crystal; symmetry; case; functional; remark; result; measured
Al₅₀N₅₀ glass; -; Yb_Al, mean over sites; HSE06 hybrid DFT; "this method failed its lab check in oxides; a learned potential made the glass"; "(0/−) acceptor level above the valence band 2.94 eV; (0/−) acceptor level below the conduction band 0.57 eV"; -
Sc₃O; P6₃22; -; r2SCAN meta-GGA; has imaginary modes; "min. phonon freq. (imag. as negative) -141 cm-1; frequency of the highest phonon mode 374 cm-1"; -
wurtzite CdS; -; -; optB88-vdW; -; mean atomic volume 25.7 Å³/atom; volume = 25.12 Å³/atom (diffraction)
Ga₄Al₄AsSb₇; Cm; Cd_Ga (site 2 of 4), 8.33% Cd; HSE06 hybrid DFT; -; "computed widest gap in the density of states around EF 0.856 eV; computed gap between the highest occupied and lowest unoccupied levels 0.000 eV"; -
Li8PbO6; R-3; (2-1-16) surface, ending in O over Li3O2, from the bulk band edges; r2SCAN meta-GGA; -; surface IP 5.45 eV; -
TiMnIrGe; F-43m; (111) surface, ending in Ti over Ir, from the bulk band edges; r2SCAN meta-GGA; -; surface electron affinity χ 2.85 eV; -
La₄YP₅; I4/m; -; r²SCAN+rVV10; -; "imaginary part of the interband dielectric function at 3 eV 8.0; imaginary part of the interband dielectric function at 5 eV 7.7"; -
Rb₂CdNp₃S₈; Cm; -; r²SCAN+rVV10; -; "average Bader volume per Rb atom 29.5 Å^3; average Bader volume per Cd atom 18.4 Å^3; average Bader volume per Np atom 19.1 Å^3; average Bader volume per S atom 33.1 Å^3"; -
IrPS; P2₁3; -; HSE06 hybrid DFT; -; magnetic moment per atom 0.00 Bohr magnetons per atom; -
Gd₃Ni₂Hg₂; Cmmm; -; r2SCAN meta-GGA; -; "average Bader charge of Gd 1.44 e; average Bader charge of Ni -0.90 e; average Bader charge of Hg -1.27 e"; -
Y₂Ta₄Zn₃C₃; C2/c; -; r2SCAN meta-GGA; -; g(EF) 0.39 per eV per atom; -
amorphous Y0.9Sc0.1O1.5 on 4H-SiC; -; -; r²SCAN with hybrid band edges; "a learned potential made the glass; this method failed a lab check: barrier for electrons"; conduction band offset (Y₀.₉Sc₀.₁O₁.₅ relative to 4H-SiC) 0.103 eV; -
tin selenide (010) (Cmcm)/indium nitride (112̄0) (P6₃mc) interface; -; -; r²SCAN+rVV10 with HSE06 band edges; -; "valence band lineup (SnSe measured from InN) 1.19 eV; conduction band lineup (SnSe measured from InN) 1.00 eV"; -
Sc₁₂Cu₆Ga; Im3̄; -; r2SCAN meta-GGA; -; "CIELAB lightness 80; a* value -3; b* coordinate in CIELAB colour space 7; C*ab 7"; -
Ta4BTe8; Pbam; -; r²SCAN+rVV10; -; "CIELAB lightness 69; a* value -1; b* coordinate in CIELAB colour space -2; C*ab 2"; -
LiAgTa₂O₆; R3; -; OFR2; -; formation energy per atom -2.41 eV atom⁻¹; -
Fe₂CoAlC; P4/mmm; -; r2SCAN meta-GGA; -; "optical reflectivity R at 450 nm 39 %; optical reflectivity R at 550 nm 39 %; optical reflectivity R at 633 nm 44 %; optical reflectivity R at 650 nm 44 %"; -
AgAuZn; Imm2; -; r2SCAN meta-GGA; -; "imaginary part of the interband dielectric function at 0.5 eV 17; imaginary part of the interband dielectric function at 0.75 eV 22; imaginary part of the interband dielectric function at 1 eV 32; imaginary part of the interband dielectric function at 1.25 eV 17; imaginary part of the interband dielectric function at 1.5 eV 11; imaginary part of the interband dielectric function at 2 eV 4.5"; -
inverse weberite ZnFeF₅·2H₂O; -; -; r²SCAN+U; -; "energy above the hull (EAH) 0.0 meV per atom; mass density 3.21 g/cm^3"; -
Sr2CuCrO3S; Pmmn; spins up-down-up-down; GGA-PBEsol; -; magnetic moment per atom 0.00 Bohr magnetons per atom; -
InSb0.3125As0.6875/GaSb0.9375As0.0625, coherently strained to (001)-oriented GaSb0.9375As0.0625; -; -; HSE06 with spin–orbit coupling; a layer has next to no gap; "conduction band lineup (GaSb0.9375As0.0625 measured from InSb0.3125As0.6875) 0.735 eV; valence band lineup (InSb0.3125As0.6875 measured from GaSb0.9375As0.0625) -0.174 eV; computed energy gap of InSb0.3125As0.6875 0.000308 eV; computed energy gap of GaSb0.9375As0.0625 0.561 eV"; -
BaRuSi; Cmcm; -; r²SCAN+rVV10; -; "Ba 5d projected DOS at the Fermi level (states/eV per Ba atom) 0.64; Ru 4d projected DOS at the Fermi level (states/eV per Ru atom) 0.52; Si 3p projected DOS at the Fermi level (states/eV per Si atom) 0.33"; -
SrRh2GeSi; P4/nmm; -; r2SCAN meta-GGA; -; computed bandgap 0.00 eV; -
ErPt₂Si₂; I4/mmm; -; r2SCAN meta-GGA; -; "imaginary part of the interband dielectric function at 0.5 eV 39; imaginary part of the interband dielectric function at 0.75 eV 40; imaginary part of the interband dielectric function at 1 eV 29; imaginary part of the interband dielectric function at 1.25 eV 22; imaginary part of the interband dielectric function at 1.5 eV 19; imaginary part of the interband dielectric function at 2 eV 12"; -
NaSnP; P6₃mc; p-type conduction; r²SCAN with spin–orbit coupling; The undoped crystal's own electrons and holes change the coefficient by 10 μV/K or more up to 10¹⁹ per cm³ at 900 K, and the second set's often at heavier doping and lower temperature too. Those values hang on the gap, and on giving electrons and holes the same relaxation time. r2SCAN usually makes a gap too narrow. HSE06 gives these bands a gap of 1.04 eV; "Seebeck coefficient α for a doping density of 1e+18/cm³ at 900 K 165 μV K⁻¹; Seebeck coefficient α for a doping density of 1e+19/cm³ at 900 K 453 μV K⁻¹; Seebeck coefficient α for a doping density of 1e+20/cm³ at 900 K 272 μV K⁻¹; Seebeck coefficient α for a doping density of 1e+21/cm³ at 900 K 90 μV K⁻¹"; -
Cs5RbPtTe2; Pnma; (110) surface; r²SCAN+rVV10; -; surface energy γ 0.31 J m-2; -
YPd; Cmcm; -; r2SCAN meta-GGA; -; mean atomic volume 22.4 Å³/atom; -
CaYCuTe₃; P2₁/m; -; r²SCAN+rVV10; -; "vibrational free energy F_vib at T = 50 K 20 meV per atom; vibrational free energy F_vib at T = 100 K 14 meV per atom; vibrational free energy F_vib at T = 200 K -13 meV per atom; vibrational free energy F_vib at T = 298 K -52 meV per atom; vibrational free energy F_vib at T = 600 K -214 meV per atom; vibrational free energy F_vib at T = 1000 K -490 meV per atom"; -
MgScGaS₄; Pnma; -; HSE06 hybrid DFT; -; computed bandgap 2.86 eV; -
orthorhombic BaI2; Pnma; -; r²SCAN+rVV10; -; mean atomic volume 41.7 Å³/atom; volume = 42.18 Å³/atom (diffraction)
HgS2O6F2; P-3; -; r²SCAN+rVV10 shifted to the HSE06 gap; -; "ordinary refractive index at 589 nm 1.64; nc(589 nm) 1.57"; -
MgAu₂Ga; P6₃/mmc; -; r2SCAN meta-GGA; -; "average Bader volume per Mg atom 6.2 Å^3; average Bader volume per Au atom 25.5 Å^3; average Bader volume per Ga atom 15.2 Å^3"; -